{"compound": "film of half-Heusler YNiSb (110) on cubic CsH (110), coincidence cell 2", "method": "r²SCAN+rVV10", "work of separation W_sep [J/m²]": 1.34, "minimum distance across the interface d_min [angstrom]": 1.61, "interfacial dipole energy [eV]": 3.21}
{"compound": "MgLu3O", "space_group": "Pm-3m, cubic", "method": "PBEsol", "remark": "without LO-TO splitting", "highest optical phonon frequency at Γ [1/cm]": 377}
{"compound": "Rb4ScSbCl12", "space_group": "P4/mmm", "method": "r²SCAN with spin–orbit coupling", "VB spin splitting [meV]": 0.00, "valence-band linear Rashba/Dresselhaus spin-splitting coefficient [eV Å]": 0.00, "conduction-band spin splitting Δ_c [meV]": 0.00, "conduction-band spin-splitting coefficient α [eV Å]": 0.00}
{"compound": "Mg2MnCr3S8", "space_group": "R-3m, rhombohedral", "method": "r2SCAN", "average on-site harmonic force constant for magnesium [N/m]": 110, "average on-site harmonic force constant for manganese [N/m]": 138, "average on-site harmonic force constant for chromium [N/m]": 189, "average on-site harmonic force constant for sulfur [N/m]": 134}
{"compound": "ScCrNbO6", "space_group": "P-31c", "method": "r²SCAN+U", "volume [Å³/atom]": 11}
{"compound": "La6Sb3AsS2", "space_group": "C2/m, monoclinic", "method": "r²SCAN+rVV10", "N_3p(E_F) of S in states/(eV·S atom)": 0.045}
{"compound": "Nb2Ta3Al", "space_group": "R-3m, rhombohedral", "method": "mBEEF", "formation energy from the elements [eV/atom]": 0.0}
{"compound": "Cs2NaYbCl6", "space_group": "Fm-3m, cubic", "method": "HSE06", "length of lattice vector a [angstrom]": 10.75, "volumetric mass density [g cm⁻³]": 3.604, "mean nearest-neighbor separation [angstrom]": 2.847, "measured": "a = 10.671 Å (cubic double perovskite, 300 K, powder X-ray diffraction)"}
{"compound": "hexagonal perovskite CsMgCl3", "method": "PET-OMat-S (machine-learned potential)", "minimum optical phonon frequency ω_min at the Γ point (imaginary modes negative) [1/cm]": 25.77}
{"compound": "MgHg2Cl6", "space_group": "P-1, triclinic", "method": "r²SCAN+rVV10", "ΔE_hull [meV atom⁻¹]": 35, "E_coh [eV/atom]": 2.51, "volumetric mass density [g cm⁻³]": 4.74, "formation enthalpy with spin-orbit coupling [eV/atom]": -1.266}
{"compound": "ZrTiAg", "space_group": "P4/nmm, tetragonal", "system": "(110)-oriented surface, t_film = 9.8 Å", "method": "r2SCAN", "density of states within about 0.2 eV of the Fermi energy [states/eV per atom]": 1.193}
{"compound": "cubic TbHg (100)/B1 MgO (100) contact", "method": "r²SCAN+rVV10 with HSE06 band edges", "remark": "this method failed a lab check: a barrier's change between two metals on one substrate; 4f levels left out", "Schottky barrier to the conduction band [eV]": 1.70, "Schottky barrier to the valence band [eV]": 4.99}
{"compound": "KTeF5", "space_group": "Pbcm, orthorhombic", "method": "r2SCAN", "bulk elastic modulus [GPa]": 16}
{"compound": "KLi2AcBi2", "space_group": "P-3m1, trigonal", "system": "(11-20)-oriented surface, t_film = 4.9 Å", "method": "r2SCAN", "surface formation energy [J/m²]": 0.5}
{"compound": "ordered Mg0.2Zn0.8Cu3", "space_group": "P4/mmm, tetragonal", "method": "r2SCAN", "N_3d(E_F) of Cu in states/(eV·Cu atom)": 0.085, "N_3d(E_F) of Zn in states/(eV·Zn atom)": 0.006}
{"compound": "MgSn5", "space_group": "P-62m, hexagonal", "method": "HSE06", "minimum optical phonon frequency ω_min at the Γ point (imaginary modes negative) [1/cm]": 13.30}